With r2SCAN+rVV10, we obtain for MgSe (R3m) a phonon cutoff frequency of 346 cm-1, a highest longitudinal-optic mode frequency at the Brillouin zone centre of 346 cm-1, a DOS-weighted average phonon frequency ω$_{av}$ of 193 cm-1, an equivalent Debye temperature for the first phonon frequency moment of 370 K, a largest gap in the phonon spectrum of 92 cm-1 and a ZPVE of 35.8 meV per atom.

Calculations on Sr$_{2}$RuGa (R3m) with OFR2 yield a volume of 32 Å³ per atom.

Calculations on MgIr$_{3}$(SO$_{4}$)$_{6}$ (R3) with r²SCAN yield a G-modulus of 38.6 GPa, an elastic modulus (E) of 97.1 GPa, a transverse contraction ratio of 0.26, a calculated density of 4.58 g/cm3, an incompressibility K of 67.0 GPa and a universal anisotropy of 0.70.

With r2SCANh, we obtain for BeZn$_{8}$As$_{6}$ (P2$_{1}$) a calculated VBM–CBM gap of 0.8 eV.

Calculations on Cr$_{3}$Ru (Immm) with PBEsol yield a K$_{0}$ of 293 GPa.

With r2SCAN+rVV10, we obtain for KAuS (C2/m) a volume of 29 Å³ per atom. When KAuS (Cmcm) is measured, the volume is 26.89 Å³/atom (diffraction).

With HSEsol, we obtain for monoclinic Ag$_{3}$VO$_{4}$ a calculated minimum direct energy gap of 2.46 eV.

With r²SCAN, we obtain for LuInF6 (Fm-3m) a volume of 19 Å³ per atom.

With HSE06, we obtain for ZnMoO$_{4}$ (P2/c) (-1.5% equibiaxial strain in (100)) a volume of 11 Å³ per atom. In experiments on unstrained ZnMoO4 (P-1), the volume is 14.27 Å³/atom (diffraction).

Calculations on Y5Sn3Ge (P63/mcm) with r²SCAN yield a Drude plasma energy ħΩ_p of 1.64 eV, an rms Fermi velocity ⟨v_F²⟩^(1/2) of 2.42 ×10⁵ m/s, an interconnect figure of merit ρλ of 47.3 ×10⁻¹⁶ Ω m², a plasma frequency along the direction where it is lowest of 1.47 eV, a plasma frequency along the direction where it is highest of 1.92 eV and a ρ × λ (best axis) of 34.2 ×10⁻¹⁶ Ω m².

With r2SCAN+rVV10, we obtain for CaI$_{2}$ (P$\bar{3}$m1) an avg. on-site spring constant k of Ca of 70 N/m and an avg. on-site spring constant k of I of 48 N/m.

Calculations on BaSc(AsO$_{4}$)$_{2}$ (C2/m) with r²SCAN yield a d ln M/d ln V of 0.26 and an incompressibility K of 39.6 GPa.

Calculations on Ti2VS4 (C2/m) with r²SCAN yield an electric field gradient V$_{zz}$ at Ti of -3.21 ×10²¹ V/m², an EFG asymmetry (Ti) of 0.33, a magnitude of C$_{Q}$(Ti) of 19.2 MHz, a highest Ti NQR frequency of 4.07 MHz, an electric field gradient V$_{zz}$ at V of 1.02 ×10²¹ V/m² and an EFG asymmetry (V) of 0.81.

Calculations on BaCa2Ag2Sn2 (R-3m) with r²SCAN yield a λ$_{dip}$ (reflectance) of 400 nm and a reflectivity at the dip of 40 %.

With r²SCAN, we obtain for rhombohedral Cr$_{2}$S$_{3}$ a calculated VBM–CBM gap of 0.8 eV. In the lab, it shows a band gap of 0.98 eV (powder, UV-Vis absorption).

Calculations on Cs$_{2}$NaBi (Cmcm) with r²SCAN yield a volume of 51 Å³ per atom.

Calculations on Y$_{3}$NbO$_{7}$ (P$\bar{1}$) with r²SCAN yield an electron DOS mass m$_{de}$ of 3.8 m0, an effective density of states in the conduction band at 300 K of 1.8e+20 cm⁻³, an energy of the next conduction band above the lowest one of 0.10 eV, a hole effective mass m$_{p}$* of 3.8 m0, a hole density-of-states effective mass of 5.9 m0 and a hole effective density of states (Nv) at 300 K of 3.6e+20 cm⁻³.

With r2SCAN+U and HSE06, we obtain for SrVO$_{3}$ (P2$_{1}$/m) a frequency of the highest polar LO mode of 894 cm-1.

Calculations on K$_{Ba}$ in BaYCuTe$_{2}$Se (Cmcm) with HSE06 yield a trap level E$_{t}$ − E$_{v}$ (0/−1) of 0.03 eV and a trap depth E$_{c}$ − E$_{t}$ (0/−1) of 1.24 eV.

With r²SCAN, we obtain for Ni$_{9}$IrZn$_{2}$ (P4/mmm) a lightness (L*) of 86, a CIELAB a* of 0.00, a CIELAB b* of 4 and a CIELAB chroma C* of 4.

Calculations on Ta3Al2Si4 (C2) with r²SCAN yield a K$_{0}$ of 177 GPa.

Calculations on Li$_{2}$RhH$_{4}$ (I4/mmm) with r²SCAN yield a σ$_{abs}$/V for a small spherical nanoparticle in water at λ = 400–700 nm of 45 μm²/μm³ and a σ$_{abs}$/V for a small spherical nanoparticle in water at λ = 700–1350 nm of 11 μm²/μm³.

Calculations on Ti$_{3}$Ru$_{4}$Ga (Pmmm) with r²SCAN (remark: metallic, and in good metals electrons carry most of the heat) yield a K/μ of 2.12, a speed of sound (longitudinal) of 6.44 km/s, a transverse sound velocity of 3.47 km/s, an average sound velocity of 3.87 km/s, a Debye temperature of 476 K and a κ$_{ph}$,min of 1.3 W/mK.

With HSE06, we obtain for Cu$_{i}$ in O-Hf-Si-N glass (18.2 at.% Hf, 18.2 at.% Si and 18.2 at.% N, balance O) (remark: this method missed its lab check in oxides; a learned potential made the glass) a site-to-site standard deviation of the vertical transition level (+2 → +1) relative to the valence band maximum of 0.61 eV, a site-to-site standard deviation of the vertical transition level (0 → +1) relative to the valence band maximum of 0.65 eV, a site-to-site standard deviation of the vertical transition level (0 → -1) relative to the valence band maximum of 0.41 eV and a site-to-site standard deviation of the vertical transition level (-1 → 0) relative to the valence band maximum of 0.63 eV.

Calculations on P$_{2}$TeO$_{7}$ (P$\bar{1}$) with r²SCAN yield a K/μ of 1.17, a speed of sound (longitudinal) of 4.14 km/s, a transverse sound velocity of 2.62 km/s, an average sound velocity of 2.88 km/s, a Debye temperature of 360 K and a κ$_{ph}$,min of 0.92 W/mK.

With r²SCAN, we obtain for TmCuS$_{2}$ (Pnma) an electric field gradient V$_{zz}$ at Cu of -3.15 ×10²¹ V/m², an EFG asymmetry (Cu) of 0.11, a magnitude of C$_{Q}$(Cu) of 16.7 MHz and a highest Cu NQR frequency of 8.39 MHz.

Calculations on AlP(001) with a ZrOs overlayer with r²SCAN yield an interfacial energy per unit area (γ$_{int}$) of 0.78 J/m2.

Calculations on Rb$_{7}$Na$_{6}$Cu$_{30}$Au$_{14}$ (P4/mmm) with r²SCAN yield a calculated density of 8.43 g/cm3, a formation energy with respect to competing phases of 68 meV per atom, a cohesive energy E$_{c}$ of 3.19 eV/atom and an electronic density of states at the Fermi level N(E$_{F}$) of 0.24 per eV per atom.

Calculations on IrAlSi (Amm2) with r²SCAN yield a maximum ρλ over the transport axes of 27.8 ×10⁻¹⁶ Ω m².

With r2SCAN+U, we obtain for Rb4Ag3NpBr12 (Im-3m) a rubidium 4p occupation number per atom of 6.0, a normalized first moment of the occupied Rb 4p projected density of states about E$_{F}$ of -10.72 eV, a silver 4d occupation number per atom of 9.8, a normalized first moment of the occupied Ag 4d projected density of states about E$_{F}$ of -3.03 eV, a neptunium 6d occupation number per atom of 2.3 and a neptunium 5f occupation number per atom of 3.9.

With r2SCAN shifted to the HSE06 gap, we obtain for Ca$_{6}$Si$_{6}$O$_{17}$(OH)$_{2}$ (P$\bar{1}$) an optical absorption edge at 1 μm⁻¹ (direct transitions only) of 6.78 eV, a calculated onset–gap separation (E$_{onset}$ − E$_{gap}$) of 0.53 eV, an optical absorption edge at 10 μm⁻¹ (direct transitions only) of 8.19 eV, a direct optical absorption coefficient α at λ = 589 nm of 0.00 per μm and a photovoltaic efficiency limit of a 0.5 μm film from direct optical transitions of 0.0 %.

Calculations on Hf2TiNi3PdAs4 (Pm) with r²SCAN yield a maximum ρλ over the transport axes of 394 ×10⁻¹⁶ Ω m².